First-principles data

In experiments on AgTeTl (Pnma), the volume is 27.63 Å³/atom (diffraction). With r²SCAN+rVV10, we obtain for AgTeTl (Pnma) a volume of 27.8 Å³ per atom.
Calculations on CaFeLaO6Sb (P1) with r²SCAN+U yield a volume of 12.7 Å³ per atom.
With DFT-r2SCAN, we obtain for InLi3O8V2 (C2/m) a volume of 11.2 Å³ per atom.
With DFT-PBEsol, we obtain for In2NbRh4Ta3 (Amm2) a volume of 16.6 Å³ per atom.
Calculations on N2ScV (P6_3/mmc) with DFT-r2SCAN yield a volume of 9.7 Å³ per atom.
Calculations on Y3Mg2Au3 (P63/mcm) with DFT-r2SCAN yield a volume of 23.2 Å³ per atom.
With DFT-r2SCAN, we obtain for Cu3Li2Ni3 (R-3m) ((2,2) superlattice) a volume of 11.0 Å³ per atom.
With r²SCAN+rVV10, we obtain for Mg3O2S (Cmcm) a volume of 12.8 Å³ per atom.
When RhTe2 (Pa-3) is measured, the volume is 22.27 Å³/atom (diffraction). Calculations on RhTe2 (Pa-3) with optB88-vdW yield a volume of 23.4 Å³ per atom.
With DFT-r2SCAN, we obtain for NiGaSn (F-43m) a volume of 17.2 Å³ per atom.
Calculations on Co3NiS4 (R3m) with r²SCAN+rVV10 yield a volume of 13.1 Å³ per atom.
Calculations on Ba2O5Y2 (C2/m) with DFT-r2SCAN yield a volume of 17.4 Å³ per atom.
With DFT-r2SCAN, we obtain for Hf2N (dihafnium nitride) (P-3m1) a volume of 15.5 Å³ per atom.
Calculations on AgAu3C4N4S4 (Pm) with PET-OMAD-S+D3(BJ) (machine-learned potential) yield a volume of 17.4 Å³ per atom.
With r²SCAN+rVV10, we obtain for LiTl2RhBr6 (P-3m1) a volume of 27.8 Å³ per atom.
Calculations on LiP3Si2 (Imm2) with DFT-HSE06 yield a volume of 18.9 Å³ per atom.